Simulation summary

Calculations on Zr5Zn2C3 (space group R-3m) with DFT-r2SCAN yield an average DOS within approximately ±0.2 eV of the Fermi level of 0.517 states/eV per atom.
With DFT-r2SCAN, we obtain for orthorhombic TaRuRhCu (space group Pmmm) an average DOS within approximately ±0.2 eV of the Fermi level of 0.886 states/eV per atom, an average v<sub>F</sub> of 2.814 10⁵ m/s, an intraband plasma frequency ω<sub>p</sub> (isotropic average) of 4.418 eV and a product of resistivity and electron mean free path, averaged over directions of 9.530 10⁻¹⁶ Ω m².
With r2SCAN+rVV10, we obtain for tetragonal Co<sub>4</sub>LiIn<sub>3</sub> (space group P4/mmm) an average DOS within approximately ±0.2 eV of the Fermi level of 0.507 states/eV per atom, a spin polarization near the Fermi level of -30.57 % and a largest on-site spin moment of 1.692 μB.
With GAM, we obtain for orthorhombic La<sub>2</sub>Ni<sub>2</sub>Au (space group Cmmm) an average DOS within approximately ±0.2 eV of the Fermi level of 0.883 states/eV per atom.
With HSE03, we obtain for Y2AsBi (space group P4/mmm) an average DOS within approximately ±0.2 eV of the Fermi level of 0.077 states/eV per atom.
Calculations on tetragonal LaIr<sub>2</sub>Al<sub>2</sub> (space group I4/mmm) with HISS+SOC yield an average DOS within approximately ±0.2 eV of the Fermi level of 0.425 states/eV per atom.
Calculations on tetragonal CaTi<sub>2</sub>In<sub>4</sub> (space group I4/mmm) with OFR2 yield an average DOS within approximately ±0.2 eV of the Fermi level of 0.871 states/eV per atom.
Calculations on orthorhombic YAu<sub>2</sub>Zn<sub>5</sub> (space group Immm) (+1.5% biaxial strain in the (001) plane) with DFT-PBEsol yield an average DOS within approximately ±0.2 eV of the Fermi level of 0.367 states/eV per atom, a strain energy E<sub>s</sub> of 2.424 meV/atom and a mean in-plane normal stress in the tension-positive convention of 1.516 GPa.
Calculations on Zn4Pt2GaSi (space group P-6m2) with HISS yield an average DOS within approximately ±0.2 eV of the Fermi level of 0.121 states/eV per atom.
With DFT-PBEsol, we obtain for Ru2NiAl3 (space group P-3m1) (+4.5% biaxial strain in the (0001) plane) an average DOS within approximately ±0.2 eV of the Fermi level of 0.253 states/eV per atom, a strain energy E<sub>s</sub> of 62.64 meV/atom and a mean in-plane normal stress in the tension-positive convention of 16.37 GPa.
With DFT (LDA), we obtain for trigonal V<sub>2</sub>PdCuS<sub>4</sub> (space group P-3m1) an average DOS within approximately ±0.2 eV of the Fermi level of 0.428 states/eV per atom.
Measurements on TbB2 (P6/mmm) find an ordered moment of 8.3 μB (for Tb, 5 K, neutron powder diffraction). Calculations on hexagonal terbium diboride (TbB<sub>2</sub>) (space group P6/mmm) with DFT-r2SCAN yield an average DOS within approximately ±0.2 eV of the Fermi level of 0.933 states/eV per atom, an average v<sub>F</sub> of 1.797 10⁵ m/s, a spin polarization near the Fermi level of -76.78 % and a largest on-site spin moment of 6.175 μB.
With rVV10, we obtain for WVS3Te (space group P3m1) an average DOS within approximately ±0.2 eV of the Fermi level of 0.389 states/eV per atom, a spin polarization near the Fermi level of -64.80 %, a G<sub>VRH</sub> of 30.47 GPa, a Young's modulus (Voigt–Reuss–Hill average) of 76.68 GPa, a stiffness matrix element C11 of 172.5 GPa and a stiffness matrix element C12 of 40.67 GPa.
Calculations on gamma-iron disilicide (+4.5% shear strain between [110] and [001]) with rSCAN yield an average DOS within approximately ±0.2 eV of the Fermi level of 0.830 states/eV per atom, an average v<sub>F</sub> of 4.175 10⁵ m/s, a strain energy E<sub>s</sub> of 3.415 meV/atom and a tangential stress of 1.976 GPa.
Calculations on tetragonal LaRu<sub>2</sub>BGe<sub>2</sub> (space group P4/mmm) with DFT-r2SCAN (remark: doubtful: the average over energy may be far from the value at the Fermi level itself, and can even change the other way) yield an average DOS within approximately ±0.2 eV of the Fermi level of 0.457 states/eV per atom.
Calculations on monoclinic Ta<sub>2</sub>Nb<sub>7</sub> (space group C2/m) (-1% biaxial strain in the (100) plane) with vdW-DF3-opt2 yield an average DOS within approximately ±0.2 eV of the Fermi level of 1.495 states/eV per atom.
With DFT-r2SCAN, we obtain for orthorhombic AuSn (space group Cmmm) an average DOS within approximately ±0.2 eV of the Fermi level of 0.426 states/eV per atom, an average v<sub>F</sub> of 12.22 10⁵ m/s and an energy difference ΔE with respect to the P4/mmm phase of 1.96 meV/atom.
Calculations on orthorhombic La<sub>2</sub>PdCuSi<sub>4</sub> (space group Amm2) (on the lattice of La2NiCuSi4) with DFT-PBEsol yield an average DOS within approximately ±0.2 eV of the Fermi level of 0.277 states/eV per atom.
Calculations on CuZnBi (space group Cmcm) with OFR2 yield an average DOS within approximately ±0.2 eV of the Fermi level of 0.271 states/eV per atom.
Calculations on the (001) surface of Au12Ge (space group Im-3) (11.5 Å film) with SOGGA (remark: doubtful) yield an average DOS within approximately ±0.2 eV of the Fermi level of 0.375 states/eV per atom.
Calculations on tetragonal TaPd<sub>2</sub>In (space group P4/mmm) with HISS yield an average DOS within approximately ±0.2 eV of the Fermi level of 0.575 states/eV per atom and an average v<sub>F</sub> of 5.645 10⁵ m/s.
Calculations on W (space group Pm-3n) with DFT (LDA) yield an average DOS within approximately ±0.2 eV of the Fermi level of 0.317 states/eV per atom.
With r2SCAN+D4, we obtain for tetragonal Ag<sub>4</sub>Ga (space group I-42m) an average DOS within approximately ±0.2 eV of the Fermi level of 0.412 states/eV per atom.
Calculations on Mn2Fe2HfZrSi4 (space group C222) (+5.4% shear strain between [010] and [001]) with AM05 yield an average DOS within approximately ±0.2 eV of the Fermi level of 0.728 states/eV per atom, a spin polarization near the Fermi level of -32.45 % and a largest on-site spin moment of 2.255 μB.